Q: What unit-cell volume has been measured for KInH8C4O12 (I41/a, 104 atoms per cell, diffraction)?
A: 1097 Å³.

Task: give the experimental result for ZnP2H18C4N2O9 (P-1, 72 atoms per cell, 295 K, diffraction).
Answer: unit-cell volume 640.9 Å³